Sr2CuWO6 [C2/m] | r²SCAN | E_f -2.50 eV/atom
Ba2CrSbO6 [Fm-3m] | r2SCAN+U | E_f -2.57 eV/atom
ordered K2ZnGe0.5Si0.5 [Amm2] | r²SCAN | E_f -0.15 eV/atom
MoBr3 [P-62m] | r2SCAN+rVV10 | E_f -0.77 eV/atom; vs measured: MoBr3 (phase not stated): formation enthalpy = -284 kJ/mol (298 K)
La5Ir2 [C2/c] | r²SCAN | E_f -0.61 eV/atom
Ca2Sc2O5 [Cmcm] | PBE0 | E_f -3.40 eV/atom
MnSn2F6 [C2/c] | r2SCAN+U+rVV10 | E_f -2.51 eV/atom
wolframite-type MnMoO4 [P2/c] | r2SCAN+U+rVV10 | E_f -2.07 eV/atom; vs measured: MnMoO4 (C2/m): formation enthalpy = -2.059 eV/atom (298 K)
ReSSe [Cm] | BEEF-vdW (remark: doubtful: it includes the strain energy of another functional's geometry) | E_f -0.22 eV/atom
Ta6VAl [Pm-3] | r²SCAN | E_f -0.09 eV/atom
HfTi2Zn [P4/mmm] | HSE | E_f -0.05 eV/atom
Ag2HgSbTe4 [I-42m] | DFT-LDA (remark: doubtful: it includes the strain energy of another functional's geometry) | E_f 0.05 eV/atom
KEuGeSe4 [P21/m] | r2SCAN+rVV10 | E_f -1.20 eV/atom
zircon-type LuPO4 [I41/amd] | optB86b-vdW | E_f -3.14 eV/atom; vs measured: formation enthalpy = -1956 kJ/mol (powder, 298.15 K, oxide-melt solution calorimetry)
CoIr7 [Fm-3m] | r²SCAN | E_f 0.00 eV/atom
SnGeSe2 [Pmc21] | r2SCAN+rVV10 | E_f -0.34 eV/atom